Computed values

Formula & Space group & System & measured & Functional & Remark & Result \\
\hline
KV(CO3)(PO4) & P21 & - & - & r²SCAN+U & - & per-atom electron population of the occupied K(3p) states 6.0; K 3p-band center vs. VBM (occupied states) -11.64 eV; per-atom electron population of the occupied V(3d) states 2.9; V 3d-band center vs. VBM (occupied states) -3.12 eV; per-atom electron population of the occupied C(2p) states 1.4; C 2p-band center vs. VBM (occupied states) -5.94 eV \\
zinc-blende BeS & F-43m & holes & - & HSE06 with spin–orbit coupling & - & thermopower at 600 K for a doping level of 1e+18 cm⁻³ 670 uV/K; thermopower at 600 K for a doping level of 1e+19 cm⁻³ 473 uV/K; thermopower at 600 K for a doping level of 1e+20 cm⁻³ 281 uV/K; thermopower at 600 K for a doping level of 1e+21 cm⁻³ 116 uV/K \\
monoclinic Ba₃P₄Si₂ & C2/c & - & - & r²SCAN+rVV10 & - & average volume per atom 28.2 A^3/atom \\
rocksalt PY & Fm3̄m & electrons & - & r²SCAN with spin–orbit coupling & The undoped crystal's own electrons and holes change the coefficient by 10 μV/K or more up to 10²⁰ per cm³ at 300 K, up to 10²⁰ at 600 K and up to 10²⁰ at 900 K, and the second set's often at heavier doping and lower temperature too. Those values hang on the overlap, and on giving electrons and holes the same relaxation time. r2SCAN can close a real gap. HSE06 gives these bands no gap & thermopower at 900 K for a doping level of 1e+18 cm⁻³ -16 uV/K; thermopower at 900 K for a doping level of 1e+19 cm⁻³ -16 uV/K; thermopower at 900 K for a doping level of 1e+20 cm⁻³ -22 uV/K; thermopower at 900 K for a doping level of 1e+21 cm⁻³ -47 uV/K \\
tetragonal Hf₂TiZn₃ & P4/mmm & - & - & r2SCAN meta-GGA & - & reflectivity (450 nm) 53 %; reflectivity (550 nm) 54 %; reflectivity (633 nm) 57 %; reflectivity (650 nm) 58 % \\
tetragonal Al₂GaMg & P4/mmm & - & - & r²SCAN+rVV10 & - & ΔE_f -0.01 eV per atom \\
a-Si₃₁.₃Ti₃.₁O₅₉N₆.₆ & - & - & - & HSE06 hybrid DFT & a learned potential made the glass & computed gap with tail states 3.86 eV \\
monoclinic GeMgO₃ & C2/m & - & GeMgO3 (C2/c): volume 10.88 Å³/atom (293 K, diffraction) & DFT (PBEsol) & - & average volume per atom 10.9 A^3/atom \\
monoclinic O₄WZn₂ & C2/c & Cl substitutional on O, site 8f at 0.15 0.29 0.68 & - & r²SCAN with HSE06 band edges & further charges may be stable & number of unpaired electrons in the +1 charge state 0.00; number of unpaired electrons in the 0 charge state 1; number of unpaired electrons in the -1 charge state 0.00 \\
ZrTiSe4 & P2/m & - & - & r²SCAN+rVV10 & - & imaginary part of the interband dielectric function at 3 eV 4.8; imaginary part of the interband dielectric function at 5 eV 9.6 \\
trigonal CeGa₂GdI₂ & P3m1 & - & - & r²SCAN+rVV10 & - & modulus of the Ce atomic spin moment with SO coupling 1.03 Bohr magnetons; modulus of the Gd atomic spin moment with SO coupling 7.09 Bohr magnetons \\
cubic AuLa₁₂Ni₆ & Im3̄ & - & - & r2SCAN meta-GGA & - & main component V_zz of the EFG tensor at La -6.50 ×10²¹ V/m²; η_Q(La) 0.69; La quadrupolar coupling magnitude 32.4 MHz; highest NQR transition frequency for La 6.59 MHz; main component V_zz of the EFG tensor at Ni 6.64 ×10²¹ V/m²; η_Q(Ni) 0.48 \\
2H-AgInO2 & P63/mmc & (10-10) surface, ending in AgO2 over 2 In, from the bulk band edges & - & r2SCAN meta-GGA & - & surface ionisation energy 5.88 eV \\
rhombohedral S₈Sn₃V & R3̄m & neutral Sn-on-S antisite defect (next to 2 Sn and 1 V), 24-atom cell & - & r2SCAN meta-GGA & - & average outward breathing displacement of the defect's nearest neighbours 0.177 Å; greatest distance moved by any host atom 0.551 Å \\
LiPtZn3 & P213 & - & - & r2SCAN meta-GGA & - & modulus of rigidity (G) 31 GPa; Young's modulus 84 GPa \\
Fe2CoGe & F-43m & - & - & HSE06 hybrid DFT & - & electronic density of states near the Fermi level (within about 0.2 eV) 0.559 states/eV per atom; spin polarization near the Fermi level -57.75 %; largest on-site spin moment 3.045 Bohr magnetons \\